trigonal Ti₂TaC₂N (P3̄m1)
functional: PET-OMAD-S (machine-learned potential)
arithmetic mean of the Voigt and Reuss shear moduli: 171.2 GPa
Hill Young's modulus EH: 423.1 GPa
elastic stiffness constant C11: 479.8 GPa
elastic stiffness constant C12: 147.0 GPa
elastic stiffness constant C13: 171.2 GPa
elastic stiffness constant C33: 461.7 GPa

monoclinic Hg₂O (mercury(I) oxide) (C2/c)
functional: r2SCAN
effective mass of electrons: 0.34 m₀

beta-strontium cyanamide
functional: PBE
volumetric mass density: 3.02 g cm⁻³
energy above the convex hull of competing phases: -401 meV per atom
cohesion energy: 5.85 eV atom⁻¹

LaPt5 (P6/mmm)
functional: PBE
calculated bandgap: 0.0 eV
observed: band gap 0 eV (CaCu5 type, a metal, no gap)

orthorhombic BaMgH₄ (Cmcm), element: H, temperature: 600, vacancies: 2
functional: PET-MAD, by classical dynamics
log₁₀ of the hydrogen self-diffusion coefficient (or its upper limit) from molecular dynamics with a universal machine-learning potential at 600 K with 2% of H sites vacant: -6.31 cm²/s
base-10 logarithm of the hydrogen ion conductivity (or its upper limit) at 600 K with 2% vacancies on the hydrogen sublattice from molecular dynamics using a universal machine-learning potential: -1.04 S/cm

α-titanium (P6₃/mmc), biaxially strained by +1.6% in the (0001) plane, cell otherwise fixed
functional: PBEsol
lowest Γ-point phonon frequency excluding acoustic modes (imaginary reported as negative): 131.8 cm⁻¹

InBPSb (P3m1)
functional: PBEsol
elastic stiffness constant C33: 206.7 GPa
elastic stiffness constant C44: 33.75 GPa
ν (Hill average): 0.245
Vickers hardness (empirical model): 7.170 GPa
speed of sound (longitudinal, polycrystalline): 5.105 km s⁻¹
vt (polycrystal): 2.966 km s⁻¹

tetragonal KNa₄Cl₅ (I4/m)
functional: r2SCAN+rVV10
volumetric mass density: 2.18 g cm⁻³
energy above the convex hull of competing phases: 24 meV per atom
cohesion energy: 3.35 eV atom⁻¹

cubic MnCoSb (P4̄3m)
functional: r2SCAN
net spin moment: 1.6 Bohr magnetons per atom
observed: MnCoSb (Fm-3m): saturation moment per atom 1.333 μB (magnetization)

rhombohedral Li₄CaP₂ (R3̄m)
functional: a calculation of effective masses (r2SCAN on HSE06's structure, without spin-orbit coupling)
⟨mh*⟩ (r²SCAN): 0.57 m₀
DOS effective mass of electrons mde: 1.51 m₀
m*e along the lightest axis: 0.33 m₀
maximum directional electron effective mass: 0.60 m₀
energy separation to the next conduction band at the CBM: 1.20 eV
hole density-of-states effective mass: 1.22 m₀

orthorhombic KMnCl₃ (potassium manganese chloride) (Pnma)
functional: r2SCAN+U+rVV10
calculated minimum direct band gap: 4.80 eV

U2BN2 (I4/mmm)
functional: r2SCAN
net spin moment: 0.0 Bohr magnetons per atom

La3AlO (Pm-3m)
functional: PBEsol
mean atomic volume: 25 A^3/atom

rhombohedral Li₂AuCl₃ (R3̄m)
functional: r2SCAN
mean atomic volume: 20 A^3/atom

diamond-like BC₅ (P3m1)
functional: PBE
net spin moment: 0.0 Bohr magnetons per atom

orthorhombic Y₂Ir₂AlGe₃ (Immm)
functional: r2SCAN
volumetric mass density: 8.83 g cm⁻³
energy above the convex hull of competing phases: 50 meV per atom
cohesion energy: 5.61 eV atom⁻¹
DOS at the Fermi level: 0.39 per eV per atom

orthorhombic AcCoO₃ (Imma)
functional: r2SCAN+U
spin polarisation of the current along its most favourable direction: 0.0 %
maximum altermagnetic splitting ΔE_max: 0.00 eV
mean altermagnetic spin-splitting energy ⟨ΔE⟩: 0.000 eV
energy of the lowest non-altermagnetic order relative to the lowest altermagnetic order: -62.0 meV per magnetic atom

orthorhombic Zn₂SiS₄ (Pmn2₁)
functional: r2SCANh
calculated bandgap: 4.2 eV

Ta2NiH2 (I-4)
functional: r2SCAN
mean atomic volume: 10 A^3/atom

monoclinic Tl₂BiSbS₄ (Cm)
functional: r2SCAN
net spin moment: 0.0 Bohr magnetons per atom

rocksalt germanium telluride
functional: r2SCAN
calculated direct gap Eg,dir: 0.150 eV

cubic calcium titanate
functional: LDA
remark: doubtful
mh* (harmonic average over directions): 1.255 m₀

zincblende aluminum phosphide (F4̄3m), ε_biax = +1.6% in the (110) plane
functional: PBEsol
strain energy: 5.556 meV per atom
average in-plane stress (tensile positive): 2.739 GPa

hexagonal Zr₂TiN (P6₃/mmc), in the Zr₂InN lattice
functional: r2SCAN
mean nearest-neighbor separation: 2.496 Å
average distance from the Ti site to its 12 nearest neighbors: 3.188 Å